Computed values

Calculations on La2GeCl2 (R-3m) with LDA (VWN) yield a calculated lowest direct bandgap of 0.443 eV. With r²SCAN, we obtain for TaMnB (Pmma) a density of electronic states at ε_F of 0.30 per eV per atom. With r²SCAN, we obtain for FePd2ZnAs (P4/nmm) a calculated band-gap energy of 0.00 eV. Calculations on Zr6NiS2 (P-62m) with r²SCAN yield a Re ε_r at 633 nm wavelength of -0.88 and an ε_2 at 633 nm of 25. With r²SCAN, we obtain for 99Ru Mössbauer spectroscopy of Ru2CrGe (P4/mmm) a chemical isomer shift of Ru relative to ruthenium metal of -0.40 mm/s, a quadrupolar coupling constant at the Ru nucleus of 0.07 mm/s, a principal EFG component V_zz at the Ru site of 0.94 ×10²¹ V/m² and an asymmetry parameter of the electric field gradient at Ru of 0.22. With HSE, we obtain for Co on Sc's site in 2H-CuScO2 (P63/mmc) an ε(0/−) − E_v of 0.41 eV and an E_c − ε(0/−) of 3.26 eV. With r²SCAN+rVV10 with HSE06 band edges, we obtain for MgI2 (01-11) (P-3m1)/CsPbBr3 (010) (Pnma) a valence band discontinuity ΔE_v (positive if higher in MgI2) of -0.306 eV and a conduction band discontinuity ΔE_c (positive if higher in MgI2) of 2.17 eV. With r²SCAN+SOC, we obtain for electrons in AlVO4 (C2/m) a peak thermoelectric power factor per relaxation time at room temperature of 34 ×10¹⁰ W/(m K² s), a peak thermoelectric power factor per relaxation time at 600 K of 48 ×10¹⁰ W/(m K² s) and a peak thermoelectric power factor per relaxation time at 900 K of 50 ×10¹⁰ W/(m K² s). Calculations on a (111) slab of Heusler Ni2NbAl (a half-occupied layer of Al termination above Ni) with r²SCAN yield a vacuum work function of 4.58 eV. With r²SCAN, we obtain for a defect pair of chlorine replacing oxygen and niobium replacing zirconium (Cl_{O}–Nb_{Zr}) in m-ZrO2 (remark: the host may rearrange around Cl_O(+3)) an E_b ((Cl_{O}–Nb_{Zr})^•••• from Cl_{O}^••• + Nb_{Zr}^•, positive if bound) of -0.47 eV. With r²SCAN with HSE06 band edges, we obtain for a selenium vacancy (V_{Se}) in Cu2CdSnSe3S (Cm) (site 4b at 0.14 0.25 0.77, in the growth that favours it most) (remark: further charges may be stable) a defect formation enthalpy with the Fermi energy at midgap of 1.08 eV. With GGA-PBEsol, we obtain for Zr3C2O (C2/m) an enthalpy of formation of -1.62 eV/atom. With r²SCAN, we obtain for GdCo4B4 (P42/nmc) a relative change in magnetic moment per unit volumetric strain, (dM/M)/(dV/V) of 0.35 and a hydrostatic bulk modulus of 235 GPa. In the lab, SrTiO3 (Pm-3m) shows a shear modulus of 116.8 GPa, a Young's modulus of 285 GPa, a Poisson's ratio of 0.226 (perovskite, 298 K, Hill average of single-crystal elastic constants, ultrasonic pulse), a C11 of 318.1 GPa (single crystal, 293 K, ultrasonic) and a C12 of 102.5 GPa (cubic perovskite, single crystal, 295 K). Calculations on tausonite (SrTiO3) with r²SCANh yield a shear modulus of a randomly oriented polycrystal of 127 GPa, an isotropic modulus of elasticity E of 313 GPa, an orientation-averaged Poisson's ratio of 0.234, an elastic stiffness coefficient c11 of 364 GPa, an elastic stiffness coefficient c12 of 112 GPa and an elastic stiffness coefficient c13 of 112 GPa. With r²SCAN+rVV10, we obtain for Y6GaSb2 (P-62m) an ω_p of 1.68 eV, a root-mean-square Fermi velocity of 1.89 ×10⁵ m/s, an electrical resistivity times electron MFP of 40.4 ×10⁻¹⁶ Ω m², a smallest principal plasma frequency of 1.21 eV, a Drude plasma energy (maximum over directions) of 2.35 eV and a product of bulk resistivity and mean free path (ρ_0λ) along the optimal axis of 23.9 ×10⁻¹⁶ Ω m². With r²SCAN, we obtain for PdCd2Ga (P63/mmc) an ω_p of 6.27 eV, a root-mean-square Fermi velocity of 10.8 ×10⁵ m/s, an electrical resistivity times electron MFP of 14.3 ×10⁻¹⁶ Ω m², a smallest principal plasma frequency of 3.80 eV, a Drude plasma energy (maximum over directions) of 7.19 eV and a product of bulk resistivity and mean free path (ρ_0λ) along the optimal axis of 11.3 ×10⁻¹⁶ Ω m². With r²SCAN+rVV10 shifted to the HSE06 gap, we obtain for K2ZrAs2 (Ibam) a refractive index at 589 nm for light polarized along a of 2.63, a refractive index n_b at 589 nm of 2.49 and a n_c(589 nm) of 1.95. Calculations on V4CrFe (C2/m) with r²SCAN yield a 3d orbital population per V atom (occupied states) of 3.9, a mean energy of the filled vanadium 3d states measured from the Fermi level of -1.72 eV, a 3d orbital population per Cr atom (occupied states) of 5.3, a mean energy of the filled chromium 3d states measured from the Fermi level of -1.69 eV, a 3d orbital population per Fe atom (occupied states) of 6.9 and a mean energy of the filled iron 3d states measured from the Fermi level of -2.36 eV. With r²SCAN, we obtain for YFe4B (P6/mmm) a relative change in magnetic moment per unit volumetric strain, (dM/M)/(dV/V) of 0.80 and a hydrostatic bulk modulus of 148 GPa. Calculations on MoSe2 (0001) (P63/mmc) covered by PrOI (001) (P4/nmm), lattice match 2 with r²SCAN+rVV10 yield a work per unit area to separate the interface into two free surfaces of 0.243 J/m², a minimum distance across the interface d_min of 3.87 Å and an interfacial dipole of -0.131 eV. With r²SCAN, we obtain for HfRuGa (P-62m) a CIELAB lightness of 76, an a* (CIELAB colour) of 3, a b* value of -1 and a chroma C* of 3. With r²SCAN+SOC, we obtain for conduction electrons in Na2SrMg(PO4)2 (C2/c) a thermoelectric power at 900 K and a carrier density of 1e+18 cm⁻³ of -541 μV K⁻¹, a thermoelectric power at 900 K and a carrier density of 1e+19 cm⁻³ of -344 μV K⁻¹ and a thermoelectric power at 900 K and a carrier density of 1e+20 cm⁻³ of -162 μV K⁻¹. With HSE, we obtain for a defect pair of magnesium replacing titanium and nitrogen replacing oxygen (Mg_{Ti}–N_{O}) in anatase (TiO2) an E_b (Fermi energy at the conduction band edge, positive if bound) of -0.53 eV and an E_b (neutral pair from neutral constituents, positive if bound) of 2.88 eV. Experiment gives Mg2SiO4 (forsterite, Pnma) at ambient pressure an optical gap of 7.5 eV (single crystal, onset of absorption, possibly excitonic, band gap may be higher, optical transmission). Calculations on Mg2SiO4 (Cmc21) (at 5 GPa) with PBE0 yield a calculated band-gap energy of 7.83 eV.